Calculated properties

Measurements on Mg2V2O7 (phase not stated) find a standard entropy of 200 J/(mol K) (298 K). Measurements on Mg2V2O7 (triclinic, P-1) find a heat capacity of 203.47 J/(mol K) (298 K). With PBEsol, we obtain for magnesium pyrovanadate (Mg2V2O7) (C2/m) a direction-averaged optical dielectric constant of 4.441, a mean coefficient of linear thermal expansion at T = 300 K of 9.439 ppm/°C, a Grüneisen parameter at 300 K of 1.259, a Cp at 300 K of 203.2 J/(mol K), an entropy at 298.15 K of 202.2 J/(mol K) and an orientationally averaged refractive index in the long-wavelength limit of 2.107.
Calculations on Mg2CdC3N6 (C2/m) with PBEsol yield a direction-averaged optical dielectric constant of 3.825, a mean coefficient of linear thermal expansion at T = 300 K of 10.84 ppm/°C, a Grüneisen parameter at 300 K of 1.229, a Cp at 300 K of 202.9 J/(mol K), an entropy at 298.15 K of 199.3 J/(mol K) and an orientationally averaged refractive index in the long-wavelength limit of 1.956.
Experiment gives ScAlO3 (Pnma) a linear thermal expansion coefficient of 9 10⁻⁶/K (283 to 1373 K, high-temperature X-ray powder diffraction). Calculations on ScAlO3 (R3c) with PBEsol yield a direction-averaged optical dielectric constant of 4.242, a mean coefficient of linear thermal expansion at T = 300 K of 5.603 ppm/°C, a Grüneisen parameter at 300 K of 1.014, a Cp at 300 K of 89.15 J/(mol K), an entropy at 298.15 K of 68.75 J/(mol K) and an orientationally averaged refractive index in the long-wavelength limit of 2.060.
With PBEsol, we obtain for Mg4TeSe3 (P-43m) a direction-averaged optical dielectric constant of 5.002, a mean coefficient of linear thermal expansion at T = 300 K of 4.723 ppm/°C, a Grüneisen parameter at 300 K of 0.459, a Cp at 300 K of 185.44 J/(mol K), an entropy at 298.15 K of 276.96 J/(mol K) and an orientationally averaged refractive index in the long-wavelength limit of 2.236.